DFT results

- triclinic Zr3HfSr4O12 (space group No. 2), calculated at 300 K: r2SCAN meta-GGA a-axis phonon thermal conductivity κ_ph 3.6 W/m·K, phonon thermal conductivity along b 3.7 W/m·K, lattice thermal conductivity κ_l in the c direction 3.8 W/m·K
- orthorhombic BiMgBa2Sb (space group No. 36): r2SCAN shifted to the HSE06 gap+SOC long-wavelength limit of the optical refractive index n_∞ 3.15, electronic dielectric constant 9.94, real part of the complex refractive index at 589 nm 3.94, Δn (long-wavelength limit) 0.063, birefringence at 589 nm 0.030, direct absorption edge (α = 1 μm⁻¹) 1.09 eV
- tetragonal perovskite TiPbO3, +2% equibiaxial strain in (110): r2SCAN meta-GGA lowest zone-center optical phonon frequency (negative if imaginary) 91.91 cm-1, phonon thermal conductivity κ_ph in the plane normal to c at 300 K 5.512 W/m·K; vs observed: unstrained TiPbO3 (P4mm): thermal conductivity = 5.03 W/(m K) (300 K)
- Tl3CrF6 (space group P21/c): r2SCAN+U shifted to the HSE06 gap refractive index for 589 nm light polarised parallel to the b-axis 1.82, refractive index at 49° from [001] at a wavelength of 589 nm 1.85, refractive index for 589 nm light polarised at an angle of 17° to the a-axis 1.87
- rhombohedral ScYGeSe (space group No. 160): r2SCAN meta-GGA number of electrons in occupied 4d states per Y atom 2.0, number of electrons in occupied 3d states per Sc atom 1.7, scandium 3d band centre (filled states only, Fermi level at zero) -2.11 eV, number of electrons in occupied 4s states per Ge atom 1.4, germanium 4s band centre (filled states only, Fermi level at zero) -7.99 eV, number of electrons in occupied 4p states per Ge atom 3.3
- K2CeMgTe4 (space group P2/m): r2SCAN+rVV10 shifted to the HSE06 gap theoretical optical absorption onset relative to E_g 0.37 eV, direct absorption edge (α = 10 μm⁻¹) 1.98 eV, absorption coefficient at 589 nm from direct transitions 23 per μm, ideal solar cell efficiency η (thickness L = 0.5 μm, direct absorption) 22.6 %
- monoclinic AuBrF2 (space group No. 12): r2SCAN+rVV10 energy separation between the two highest valence bands 0.11 eV
- tetragonal Ga2Mn2YC (space group No. 123), -1% uniaxial deformation along [100]: HSE06 hybrid DFT lowest zone-center optical phonon frequency (negative if imaginary) 136.3 cm-1
- monoclinic CdAg2SiTe3Se (space group No. 8): HSE06 hybrid DFT theoretical band gap 1.09 eV
- trigonal ZnCdO2 (space group No. 156): r2SCAN meta-GGA lattice constant a 3.394 Å, c-axis lattice parameter 16.91 Å, mass per unit volume 6.194 g/cc, average distance from each atom to its closest neighbor 2.036 Å, smallest first-neighbour distance of zinc 1.943 Å, d_max from Zn to its first coordination shell 2.040 Å
- La2Ir2Ag (space group Immm): r2SCAN meta-GGA theoretical band gap with SOC 0.00 eV
- hexagonal AlNiLa (space group No. 189), +0.8% equibiaxial strain in (0001): DFT (PBEsol) mean density of states in a window of roughly ±0.2 eV centred on E_F 0.729 states/eV per atom, strain-induced change in total energy 0.688 meV atom⁻¹, mean in-plane normal stress in the tension-positive convention 0.602 GPa
- orthorhombic Ga2Ag4Mg (space group No. 70): r2SCAN meta-GGA N(E_F) 0.22 per eV per atom
- amorphous tantalum titanium niobium silicon oxide (Ta0.53Ti0.28Nb0.11Si0.08O2.32): r2SCAN meta-GGA (remark: a learned potential made the glass) static relative permittivity ε_r 19.640
- cubic Ni2Gd2O7 (space group No. 227): r2SCAN meta-GGA shear modulus G 107 GPa, Young modulus 272 GPa
- tetragonal Al2FeMgLa (space group No. 123): r2SCAN meta-GGA (remark: metallic, and in good metals electrons carry most of the heat) Pugh's ratio B/G 1.32, longitudinal sound velocity 5.41 km s⁻¹, transverse acoustic velocity 3.32 km s⁻¹, Debye velocity 3.67 km s⁻¹, Θ_D 396 K, minimum lattice contribution to the thermal conductivity 0.88 W/m·K
- ScHBrCl (space group P-6m2): HSE06 hybrid DFT theoretical band gap 3.66 eV
- monoclinic Mg3Rb2F8 (space group No. 12): HSE06 hybrid DFT theoretical band gap 8.34 eV
- Mo3Al8 (space group C2/m), dilute Pd solute: r2SCAN meta-GGA (remark: it replaces Mo) dissolution enthalpy under solute-saturated conditions 0.77 eV, solute misfit volume 0.1 Å³ per solute atom
- spinel In5AgS8, In self-interstitial: r2SCAN with HSE06 band edges (remark: further charges may be stable) (3+/2+) triple donor level above the valence band 0.85 eV, (3+/2+) triple donor level below the conduction band 0.10 eV, (2+/1+) double donor level above the valence band 0.90 eV, (2+/1+) double donor level below the conduction band 0.05 eV, (1+/0) donor level above the valence band 0.94 eV, donor ionization energy (1+/0) 0.01 eV
- monoclinic Sn2TlCl6 (space group No. 12): r2SCAN+rVV10 number of electrons in occupied 6s states per Tl atom 2.0, thallium 6s band centre (filled states only, Fermi level at zero) -3.88 eV, number of electrons in occupied 6p states per Tl atom 0.7, number of electrons in occupied 5s states per Sn atom 1.7, tin 5s band centre (filled states only, Fermi level at zero) -5.58 eV, number of electrons in occupied 5p states per Sn atom 1.5
- trigonal GeSi7O16 (space group No. 152), (01-11) slab, terminated by 4 O, with Ge2Si10O16 beneath, from the bulk band edges: r2SCAN meta-GGA surface ionization energy 9.42 eV
- Ga2SbP (space group P-4m2): r2SCAN+rVV10 mean atomic volume 24.0 Å³/atom
- monoclinic Sn4Ag2Sr3 (space group No. 12): r2SCAN meta-GGA N(E_F) 0.39 per eV per atom